Simulation summary

| Crystal | Space group | Case | Functional | Remark | Volume [Å³/atom] | experimental value |
|---|---|---|---|---|---|---|
| Ta2NiB2 | P4/mbm | - | r2SCAN meta-GGA | - | 11.1 | - |
| NbVSn | I4mm | - | r2SCAN meta-GGA | - | 17.6 | - |
| tetragonal SrAu2O4 | I41/a | - | r²SCAN+rVV10 | - | 13.8 | volume 13.88 Å³/atom (diffraction) |
| Tl2TaF7 | C2/c | - | r2SCAN meta-GGA | - | 17.0 | - |
| rhombohedral HgZrF6 | R-3 | - | PET-MAD-S 1.6 (machine-learned potential) | doubtful: it relaxed to a cell whose proportions differ from the given one's by over 8% | 16.6 | - |
| SrCaAg2As2 | P-3m1 | - | GGA-PBEsol | - | 22.9 | - |
| monoclinic LiCa7V8O16 | C2/m | - | HSE06 hybrid DFT | - | 11.2 | - |
| Bi4MgO8 | P-1 | - | r2SCAN meta-GGA | - | 15.8 | - |
| tetragonal Sc2CoPt3Si4 | P-4m2 | - | r2SCAN meta-GGA | - | 15.6 | - |
| trigonal InAl2NAs2 | P3m1 | - | r2SCAN meta-GGA | - | 20.1 | - |
| Hf2TiO3 | P-62m | - | r²SCAN+rVV10 | - | 11.8 | - |
| tetragonal zinc germanium arsenide | P-4m2 | - | r2SCAN meta-GGA | - | 22.5 | ZnGeAs2 (I-42d): volume 22.40 Å³/atom (diffraction) |
| YLu3Co4C4 | I-42m | - | r2SCAN meta-GGA | - | 14.4 | - |
| monoclinic Ba2AlSiP | P21/m | - | HSE06 hybrid DFT | - | 32.5 | - |
| rhombohedral Cd4Zn3S6Se | R3m | - | GGA-PBEsol | - | 22.8 | - |
| orthorhombic Be2PoTe | Pna21 | - | HSE06+D3 | - | 22.4 | - |
| orthorhombic Sc2S2Te | Immm | +3% biaxial strain parallel to (100) | r2SCAN meta-GGA | - | 26.3 | - |
| NaCl-type sodium bromide | - | - | revPBE+D3 | - | 25.6 | volume 26.65 Å³/atom (305 K, diffraction) |
| TaNbN2 | Imm2 | - | PET-OMAD-S+D3(BJ) (machine-learned potential) | - | 10.4 | - |
| LuScZnIn | I4/mmm | - | HSE12s | - | 22.1 | - |
| rhombohedral Pd3Te2 | R32 | - | r2SCAN meta-GGA | - | 21.5 | - |
| monoclinic Na2HoYSe4 | P2/m | - | r²SCAN+rVV10 | - | 25.0 | - |
| Cd2Te3I2Br2 | P-3m1 | - | r²SCAN+D4 | - | 33.5 | - |
| monoclinic Rb2(H3PO4)(SeO4) | Pc | - | r2SCAN meta-GGA | - | 14.6 | - |